DFT results

- Cs3NiO2(TeO3) (P-1): r²SCAN volume 25 Å³ per atom
- CaAl2Se4 (I-4): GGA-PBEsol volume 25 Å³ per atom
- LuSeF (P4/nmm): r²SCAN volume 17 Å³ per atom
- TaNbC2 (P4/nmm), 2 + 2 superlattice: r²SCAN volume 11 Å³ per atom
- Tl2Te3 (Cmcm): r²SCAN volume 37 Å³ per atom [expt.: Tl2Te3 (Cc): volume 32.91 Å³/atom (diffraction)]
- La4NiMn3O12 (R-3): r2SCAN+rVV10 volume 12 Å³ per atom
- half-Heusler TiCoSb (F-43m): rVV10 volume 17 Å³ per atom
- Pr4Mn3GeO12 (P-1): HSE volume 12 Å³ per atom
- Na2CdSe2 (Ibam): r2SCAN+rVV10 volume 26 Å³ per atom
- zinc-blende GaSb (F-43m), -1% biaxial strain in the (001) plane: GGA-PBEsol volume 28 Å³ per atom
- CuHf2N3 (Cmc2_1): HSE volume 14 Å³ per atom
- Li4ICl3 (Pm-3m): GGA-PBEsol volume 19 Å³ per atom